| Crystal | Space group | Method | Result | lab value |
|---|---|---|---|---|
| Sr3Ca3TiS8 | R-3m | r2SCAN+rVV10 | bulk over shear modulus 1.55; longitudinal sound speed 5.82 km/s; transverse sound speed 3.43 km/s; mean sound speed 3.80 km/s; Debye temperature 385 K; minimum lattice thermal conductivity 0.82 W/(m K) | - |
| tausonite (SrTiO3) | - | hybrid DFT (HSE06) | electronic permittivity 5.08; refractive index 2.25; birefringence 0.000; reflectance below the gap 0.148; electronic polarisability 8.20 Å³ per formula unit | electronic permittivity 6.1 (refractive index squared), refractive index 2.38 (cubic, at 656.3 nm); SrTiO3 (phase not stated): size of the birefringence 0.0024 (single crystal, fully 18O-substituted, approximate low-temperature maximum, under 1.40 kV/cm along [110], rotating analyzer) |
| Ag3RuO4 | P4122 | DFT (r2SCAN) | volume 13.3 Å³ per atom | volume 13.28 Å³/atom (293 K, diffraction) |
| YMg2Al9 | R-3m | DFT (r2SCAN) | permittivity at 633 nm (ε1) -21; permittivity at 633 nm (ε2) 31 | - |